Computed values

compound	symmetry	system	measured	theory	remark	result
K2NpO8P2	P-3, no. 147	-	-	r²SCAN+U	-	energy above hull 0.0 meV/atom; density 3.82 g/cm³
Au2Co13	P-1, no. 2	-	-	r²SCAN	-	largest atomic moment 2.09 μB; magnetisation 1.65 T; size of the spin polarisation at Fermi level 67 %; lead of parallel spins over the best other order 63 meV per magnetic atom
orthorhombic CuGeO3	Pmma, no. 51	-	volume = 11.98 Å³/atom (diffraction)	RPBE	it relaxed far from the starting structure	volume 18.2 Å³/atom
Ga2GeHf	I4/mmm, no. 139	-	-	r²SCAN	-	absorption of a small sphere in water (400 to 700 nm) 8.5 μm²/μm³; absorption of a small sphere in water (700 to 1350 nm) 4.0 μm²/μm³
ScZr2Te4	C2/m	-	-	r²SCAN	-	shear modulus 34 GPa; Young's modulus 84 GPa
P2SeTa2Te	C2, no. 5	-	-	PET-MAD-S 1.6 (machine-learned potential)	-	highest zone-centre vibration of the computed cell 355.6 cm⁻¹; energy of mixing from TaPSe and TaPTe in the Immm structure 24.73 meV/atom
aluminum(111) (Fm-3m) on a praseodymium hexaboride (111) (Pm-3m) substrate	-	-	-	r²SCAN+rVV10	-	work of separation 1.39 J/m²; shortest distance across 2.25 Å; contact potential 0.0661 eV
AgMnNaTe2	F222, no. 22	-	-	PBEsol+DMFT	-	largest lasting moment of a d shell in the paramagnet 4.737 μB; largest instantaneous moment of a d shell 4.765 μB
scheelite GeO4Zr	-	Al incorporated on the Zr sublattice, in the growth that favours it most	-	r²SCAN with HSE06 band edges	further charges may be stable	formation energy with Fermi level at valence band top (charge +3) 0.04 eV; formation energy with Fermi level at valence band top (charge +2) 1.24 eV; formation energy with Fermi level at valence band top (charge +1) 2.54 eV; formation energy with Fermi level at valence band top (charge -1) 4.69 eV
sodium(110) (Im-3m) on a molybdenum digermanide (100) (Pnma) substrate	-	-	-	r²SCAN+rVV10	-	work of separation 1.47 J/m²; shortest distance across 2.88 Å; contact potential -1.98 eV
InGaAl4N3P3	Cm	-3% uniaxial strain along [100]	-	r²SCAN0+SOC	-	theoretical band gap 2.24 eV
Br5La4Rh	C2/m, no. 12	-	-	HSE06	-	theoretical band gap 0.00 eV